Calculated properties

[r2SCAN with HSE06 band edges] Ag₂ZrSe₂O₆F₂ (Cmce, no. 64), substitutional N on the O site, 8f site, fractional coordinates 0, 0.24, 0.92: unpaired electrons (charge 0) = 1, unpaired electrons (charge -1) = 0.00
[r2SCAN+rVV10 shifted to the HSE06 gap] PuZn₂Br₈ (C2/m, no. 12): refractive index at 589 nm (along b) = 1.79, refractive index at 589 nm (at 29° from c) = 1.79, refractive index at 589 nm (at 32° from a) = 2.18
[r²SCAN] Rh₃CaGe₇ (R3̄c, no. 167): mean interband ε2 from 800 to 2500 nm = 29
[r²SCAN] Ni₆YP₄ (P6̄m2, no. 187): shear modulus = 69.0 GPa, Young's modulus = 184 GPa, Poisson ratio = 0.33, density = 6.99 g/cm³, hydrostatic bulk modulus = 181 GPa, universal anisotropy index = 0.04
[HSE06+SOC] InP/Al₀.₃₁₂₅Ga₀.₆₈₇₅As₀.₆₂₅Sb₀.₃₇₅ interface on a (001) InP substrate: electron barrier from the first layer into the second = 0.374 eV, hole barrier from the first layer into the second = -0.677 eV, calculated first layer's gap = 1.384 eV, calculated second layer's gap = 1.082 eV
[r2SCAN+rVV10] zinc-blende InP (F-43m): highest mode slope = 5.6 cm-1/GPa, highest mode Gruneisen parameter = 1.32, least Gruneisen parameter of modes from 50 cm-1 = 1.32, bulk modulus = 71 GPa [measured: bulk modulus = 71 GPa (from measured elastic constants)]
[r2SCAN+U+rVV10] MnBaCl₅ (Cc, no. 9): volume = 24.8 Å³ per atom
[r2SCAN+rVV10 and r2SCAN] indium oxychloride (InOCl) (Pmmn, no. 59): electron Frohlich coupling = 1.55, electron polaron binding = 71 meV, electron polaron mass = 0.46 m_e, mean longitudinal polar phonon = 45 meV